Computed values

Compound; Symmetry; System; Functional; Remark; Result; experimental value
SbS2; C2/m, No. 12; -; r²SCAN, of the electrons alone, at long wavelengths; -; "refractive index 2.797; birefringence 1.112"; -
rock-salt CsF; Fm-3m; -; HSE; -; calculated smallest direct gap 7.528 eV; -
InSiI5; P21/m, No. 11; -; r²SCAN+rVV10; -; net magnetic moment 0.00 μB per atom; -
Lu2InN3; P-3m1, No. 164; -; PET-MAD-S 1.6 (machine-learned potential); -; "shear modulus (Hill average) 111.0 GPa; Young's modulus (Hill average) 274.9 GPa; elastic constant C11 353.0 GPa; elastic constant C12 88.70 GPa; elastic constant C13 84.68 GPa; elastic constant C33 356.3 GPa"; -
Ba3Mn2O8 (barium manganate(V)); R-3m, No. 166; -; GGA-PBE; -; volume 16.0 Å³ per atom; volume 15.53 Å³/atom (295 K, diffraction)
CsPO3 (cesium metaphosphate); Pnma, No. 62; -; r²SCAN+rVV10; -; "density 3.71 g/cm³; energy above competing phases 19 meV/atom; cohesive energy 5.05 eV/atom"; -
InAlP2; P-4m2, No. 115; -; r²SCAN+rVV10; -; "density 3.71 g/cm³; energy above competing phases 14 meV/atom; cohesive energy 3.90 eV/atom"; -
Li2IrSb; F-43m, No. 216; -; r²SCAN+rVV10; -; volume 14.9 Å³ per atom; -
PbZnS2; P-4m2, No. 115; -; SCAN; -; hole mass (harmonic mean over directions) 0.581 m_e; -
CsFeF4; I41/a, No. 88; -; r²SCAN+U; -; "density 3.59 g/cm³; energy above competing phases 106 meV/atom"; -
TlLu6Sc5O18; Pc; -; HSE; -; "density 7.96 g/cm³; energy above competing phases 65 meV/atom"; -
Ba5Mg44P10; Cmmm, No. 65; wavelength: 800, thickness: 10; r²SCAN; -; "least plasma energy over polarisations 0.03 eV; ratio of the second-greatest to the greatest of the three principal plasma energies 0.99; reflectance at 800 nm 84 %; plasmonic quality −ε1/ε2 at 800 nm 1.66; lightness L* 88; redness a* 0.00"; -
zinc-blende GaP; F-43m; -1% biaxial strain in the (111) plane; MACE-MPA-0 (machine-learned potential); -; "energy relative to the unstrained cell 2.159 meV/atom; mean in-plane stress, positive in tension -1.662 GPa"; -
Y6Co6Ni16Sn; Fm-3m, No. 225; -; r²SCAN; -; "largest atomic moment 1.87 μB; magnetisation 0.37 T; size of the spin polarisation at Fermi level 22 %; lead of parallel spins over the best other order 29 meV per magnetic atom"; -
MnBe4Zn; F-43m, No. 216; -; GGA-PBE; -; net magnetic moment 0.45 μB per atom; -
HfRuSi; P-62m, No. 189; -; r²SCAN; -; "density 10.98 g/cm³; energy above competing phases 12 meV/atom; cohesive energy 6.76 eV/atom; states at Fermi level 0.38 per eV per atom"; -
gamma-iron orthosilicate; Fd-3m, No. 227; pH: 7; a Pourbaix diagram (r²SCAN+U, with tabulated energies of ions and oxides); -; "driving force to decompose in water at pH 7 and 1.23 V 0.34 eV per atom; share of its atoms other than O and H that dissolve or leave as gas at pH 7 and 1.23 V 33 %; volume of the solids with oxygen that it turns into at pH 7 and 1.23 V, over its own 0.7"; -
TlNi2S3; R-3m, No. 166; -; HSE; -; calculated least direct gap 1.31 eV; -
Rb2W3O9(TeO3); P31c; -; HSE; -; calculated least direct gap 4.12 eV; -
Ca2FeSbO6; P21/c, No. 14; -; r²SCAN+U; -; "density 5.03 g/cm³; energy above competing phases -20 meV/atom"; -
defect chalcopyrite mercury gallium telluride; -; -; r²SCAN+rVV10; -; "density 6.34 g/cm³; energy above competing phases -20 meV/atom; cohesive energy 2.75 eV/atom"; density 6.481 g/cm³ (tetragonal defect chalcopyrite type, X-ray density)
Tl2SrS2; R-3m; -; r²SCAN; -; volume 30.2 Å³ per atom; -
Ag3BiO3; I41; -; r²SCAN; -; calculated band gap 1.87 eV; -
AgAlGe; Ama2, No. 40; -; r²SCAN, for the best-conducting or the mean polarisation; -; energy of the lowest plasmon for the best-conducting or the mean polarisation 14.83 eV; -
RbCrHfF7; Cmcm, No. 63; -; r²SCAN+U; -; volume 15.2 Å³ per atom; -
zinc-blende ZnS; -; -; WC; -; mean electron effective mass 0.17 electron masses; electron mass 0.34 m_e (zincblende, average mass at zone centre)
CuHgTeI; Pmma, No. 51; -; HSE06+D3; -; formation energy -0.21 eV per atom; -
Cs2Al2Br3Cl3; Fmm2, No. 42; -; HSE06@PBE; -; calculated smallest direct gap 2.642 eV; -
Cs6PdAu4H18; P4/nmm; -; r²SCAN+rVV10; -; volume 18.3 Å³ per atom; -
NbW3; Pm-3m, No. 221; -; GGA-PBEsol; without LO-TO splitting; highest zone-center phonon frequency 228 cm⁻¹; -
Si2CN; Pnnm; -; r²SCAN; -; bulk modulus 172 GPa; -
Y2Mn3Cu; R-3m, No. 166; -; r²SCAN+rVV10; -; "density 5.92 g/cm³; cohesive energy 3.95 eV/atom; states at Fermi level 0.75 per eV per atom"; -